Simulation summary

rhombohedral BaLa₂Ru [R-3m] / DFT-r2SCAN / Ba-site field-gradient asymmetry parameter: 0.00 / La-site field-gradient asymmetry parameter: 0.00
trigonal K₃Sb₂Cl₉ [P-3m1] / r²SCAN+rVV10 / Bader volume averaged over K sites: 25.0 Å3 / Bader volume averaged over Sb sites: 17.8 Å3 / Bader volume averaged over Cl sites: 34.4 Å3
monoclinic NiCr₂S₄ [C2/m] / DFT-r2SCAN / theoretical E_gap: 0.44 eV
2D heterostructure MgI₂/MoSSe / HSE06 with r²SCAN's spin-orbit shift / theoretical bandgap of MoSSe: 1.94 eV / theoretical bandgap of MgI₂: 4.25 eV
tetragonal BaHBr [P4/nmm] / r²SCAN and r²SCAN+rVV10 / ε_s: 8.5
NbOI2 [C2] / r²SCAN+rVV10 / mean on-site interatomic force constant (IFC) for Nb: 290 N/m / mean on-site interatomic force constant (IFC) for O: 185 N/m / mean on-site interatomic force constant (IFC) for I: 90 N/m
orthorhombic VCoGe [Pnma], +1% biaxial strain in the (100) plane / DFT-PBEsol / density of electronic states g(E) within roughly 0.4 eV on either side of the Fermi level: 0.966 states/eV per atom / ΔE vs. the undeformed cell: 2.688 meV atom⁻¹ / avg. in-plane stress (+ = tension): 3.359 GPa
cubic MnCu₃ [Pm-3m] / DFT-r2SCAN / K_0: 136 GPa
orthorhombic BaBiO₂I [Cmcm] / DFT-r2SCAN / phonon free energy at 50 K: 36 meV atom⁻¹ / phonon free energy at 100 K: 30 meV atom⁻¹ / phonon free energy at 200 K: 8 meV atom⁻¹ / phonon free energy at 298 K: -25 meV atom⁻¹ / phonon free energy at 600 K: -165 meV atom⁻¹ / phonon free energy at 1000 K: -410 meV atom⁻¹
Nb2MoGa2 [P4/mbm], neutral H interstitial, 30-atom cell, from the pure elements / r²SCAN-L (remark: doubtful: it includes the strain energy of another functional's geometry) / ΔE_f: -0.36 eV
B20 NiSi, -3% biaxial strain in the (001) plane / DFT-r2SCAN (remark: without LO-TO splitting) / highest optical phonon frequency at Γ: 407 cm^-1 [experimental value: NiSi (Pnma): highest zone-centre phonon = 398 cm⁻¹ (film, Raman scattering at room temperature)]
orthorhombic Na₂AgPbF₈ [Cmmm] / DFT-r2SCAN / principal EFG component V_zz at the Pb site: 12.4 ×10²¹ V/m² / Pb-site field-gradient asymmetry parameter: 0.16